When NbN (Fm-3m) is measured, the shear modulus is 165 GPa (Voigt average of elastic constants measured by neutron scattering), the Young's modulus is 360 GPa (cubic, 298 K), the Poisson's ratio is 0.26 (sound velocity), the density is 8.4 g/cm³ (fcc, 298 K) and the bulk modulus is 348 GPa.
Task: estimate the DFT-r2SCAN result for NbN (Fm-3m).
Answer: shear modulus 131 GPa, Young's modulus 347 GPa, Poisson ratio 0.32, density 8.27 g/cm³, hydrostatic bulk modulus 326 GPa and universal anisotropy index 2.5

Task: estimate the DFT-r2SCAN result for tetragonal BaCu2As2 (I4/mmm, No. 139).
Answer: rms displacement along one axis at 298 K (Ba) 0.100 Å, rms displacement along one axis at 298 K (Cu) 0.133 Å and rms displacement along one axis at 298 K (As) 0.115 Å

Q: What does DFT-PBEsol give for the (11-20) surface of Co2N (P-31m) (4.6 Å film)?
A: The density of states within about 0.2 eV of the Fermi level is 1.323 states/eV per atom, the spin polarisation near the Fermi level is -44.54 % and the largest spin moment on one atom is 0.954 μB.

Q: What does r2SCAN + spin-orbit coupling give for triclinic BiCuW2O8 (P-1, No. 2) (remark: The undoped crystal's own electrons and holes change the coefficient by 10 μV/K or more up to 10¹⁸ per cm³ at 600 K and up to 10¹⁹ at 900 K, and the second set's often at heavier doping and lower temperature too. Those values, of which some even have their sign reversed, hang on the gap, and on giving electrons and holes the same relaxation time. r2SCAN usually makes a gap too narrow. HSE06 gives these bands a gap of 1.81 eV; The holes are so heavy that they may hop rather than move in bands, which the calculation assumes)?
A: The undoped Seebeck coefficient with scattering by density of states (600 K) is -764 μV/K and the undoped Seebeck coefficient with scattering by density of states (900 K) is -516 μV/K.

Task: estimate the DFT-HSE06 result for SrZnOTe (Cmc21).
Answer: calculated band gap 2.84 eV

Task: estimate the r2SCAN+rVV10 with HSE06 band edges result for TiO2(100) (P4_2/mnm) on top of orthorhombic MgB4(101).
Answer: valence offset (film less substrate) -3.24 eV and conduction offset (film less substrate) -0.538 eV

Task: estimate the DFT-HSE06 result for cubic Pd3In (Pm-3m, No. 221) (uniaxial strain ε = +1.6% along [111]).
Answer: calculated band gap 0.00 eV

Q: What does DD-RSH-CAM give for the O_i defect in monoclinic Ge(SeO3)2 (P2_1/c, No. 14)?
A: The transition level above valence band (+1/0) is 1.08 eV, the transition level below conduction band (+1/0) is 6.73 eV, the transition level above valence band (0/-2) is 5.53 eV and the transition level below conduction band (0/-2) is 2.28 eV.

Q: What does DFT-r2SCAN give for cubic TiRh2Al (Fm-3m, No. 225)?
A: The formation energy is -1.06 eV per atom.

Task: estimate the DFT-HSE06 result for Ba7Nb6O21 (R-3m).
Answer: calculated band gap 0.00 eV

Q: What does r2SCAN+rVV10 give for monoclinic La6Sb3Se2S (C2/m, No. 12)?
A: The interband ε2 (0.5 eV) is 20, the interband ε2 (0.75 eV) is 5.6, the interband ε2 (1 eV) is 2.5, the interband ε2 (1.25 eV) is 1.4, the interband ε2 (1.5 eV) is 1.7 and the interband ε2 (2 eV) is 5.2.

Task: estimate the DD-RSH-CAM result for Se vacancy in Sr2Ge2Se5 (P21/c) (site 4e at 0.1 0.09 0.94) (remark: further charges may be stable).
Answer: transition level above valence band (+2/+1) 0.60 eV, transition level below conduction band (+2/+1) 1.93 eV, transition level above valence band (+1/0) 0.81 eV, transition level below conduction band (+1/0) 1.72 eV, transition level above valence band (0/-2) 2.18 eV and transition level below conduction band (0/-2) 0.35 eV

Q: What does DFT-r2SCAN give for Cd(OH)2 (P-3m1)?
A: The electronic permittivity by r2SCAN is 3.24.

Q: What does DFT-r2SCAN give for monoclinic MgCuZn11 (C2/m, No. 12)?
A: The shear modulus is 17.4 GPa, the Young's modulus is 49.0 GPa, the Poisson ratio is 0.41, the density is 7.02 g/cm³, the hydrostatic bulk modulus is 86.8 GPa and the universal anisotropy index is 1.0.

Task: estimate the DFT-r2SCAN result for monoclinic PbSnS2 (010) (C2/m, No. 12) (thickness t = 8.2 Å).
Answer: mean distance to the nearest neighbour 2.652 Å, distance between the film's outermost nuclei 6.752 Å and shortest distance between two atoms 2.611 Å

Q: What does r2SCAN+rVV10 give for amorphous C94Si6 at 2.103 g/cm³ (remark: a learned potential made the glass; this method failed its lab check; its conductivities tend to be low)?
A: The Allen-Feldman thermal conductivity (600 K) is 2.12 W/(m K).